Q: What does r²SCAN give for NdSeO₃Cl [No. 62]?
A: The volume per atom is 17 Å3/atom.
As measured, it has a volume of 16.87 Å³/atom (diffraction).

Task: estimate the r²SCAN result for Al₄Au₃ScLa₂ [No. 115].
Answer: C_abs/V of a small sphere in water (400–700 nm) 20 μm²/μm³ and C_abs/V of a small sphere in water (700–1350 nm) 5.8 μm²/μm³

Q: What does r²SCAN give for YCl₃O₁₂ [No. 176]?
A: The maximum phonon frequency is 1295 cm^-1, the zone-center wavenumber ν_LO of the highest longitudinal mode is 1295 cm^-1, the centroid of the phonon DOS is 509 cm^-1, the Debye characteristic temperature from the first moment of the phonon spectrum is 977 K, the largest gap in the phonon spectrum is 345 cm^-1 and the zero-point energy correction is 94.7 meV/atom.

Task: estimate the RPA@PBEsol result for Mn₃N₂ [No. 139] (remark: doubtful: it includes the strain energy of another functional's geometry).
Answer: E_f -0.2 eV per atom
In the lab, Mn3N2 (I4/mmm) shows a formation enthalpy of -194 kJ/mol (for the composition Mn₃N₁.₉₅, by oxide melt solution calorimetry).

Task: estimate the r²SCAN result for AlHf₂N [No. 166].
Answer: shear modulus μ 96.1 GPa, Young's modulus 240 GPa, negative ratio of transverse to axial strain 0.25, density ρ 10.5 g/cc, bulk modulus B 160 GPa and universal elastic anisotropy (A_U) 0.74

Q: What does r²SCAN give for Pd₃Ni₃V₂ [No. 69]?
A: The total magnetic moment per atom is 0.3 Bohr magnetons per atom.

Q: What does HSE06+D3 give for SeO₂ [No. 26] (biaxially strained by -0.75% in the (100) plane)?
A: The computed E_g^dir is 5.533 eV, the optical transition energy (median) is 9.162 eV, the strain energy per atom is 0.516 meV/atom and the mean in-plane stress σ_∥ (positive = tensile) is -0.348 GPa.

Q: What does r²SCAN+U give for Ba4Mn3HfO12 [R-3m] (at 300 K)?
A: The intragranular κ_lat along the a axis (grain size 100 nm) is 3.5 W/(m·K), the κ_L ∥ b (within one 100 nm grain) is 3.5 W/(m·K) and the grain-interior phonon thermal conductivity parallel to c at 100 nm grain size is 4.0 W/(m·K).

Q: What does r²SCAN give for Zn₄CdTe₄S [No. 82]?
A: The B_0 is 52 GPa.

Task: estimate the r²SCAN with HSE06 band edges result for Mg on Pr's site in PrHo3S6 [P21/m] (remark: 4f levels left out).
Answer: (1+/1−) transition level above the valence band 0.47 eV and (1+/1−) transition level below the conduction band 1.32 eV

Q: What does r²SCAN give for CsCl-type RuSi?
A: The length of lattice vector a is 2.913 Å.
In experiments on RuSi (Pm-3m), a = 2.909 Å (CsCl type).

Task: estimate the r²SCAN result for LaSi3 [Cmcm].
Answer: V_zz at the La nucleus 3.90 ×10²¹ V/m², EFG asymmetry parameter η at the La site 0.24, magnitude of C_Q(La) 19.4 MHz and highest ν_NQR(La) 4.14 MHz

Q: What does WC give for Sr₂AsBr [No. 166] (biaxially strained by +3.6% in the (0001) plane)?
A: The volume per atom is 33 Å3/atom.

Q: What does r²SCAN give for CsEuSe₂O₈ [No. 148]?
A: The ab-plane hole mass is 12 m₀ and the c-axis hole effective mass is 24 m₀.

Q: What does r²SCAN+rVV10 give for a HfIr₃ (110)/hafnium carbide (100) junction?
A: The interface separation energy is 3.58 J/m2, the minimum distance across the interface d_min is 2.07 Å and the Φ(HfIr₃) − Φ(HfC) is 0.607 eV.

Q: What does r²SCAN give for Cu₄Ni₂Sr [No. 139]?
A: The L* value is 80, the CIELAB a* is 0.00, the CIELAB b* is 4 and the colour coordinate C* (CIELAB) is 4.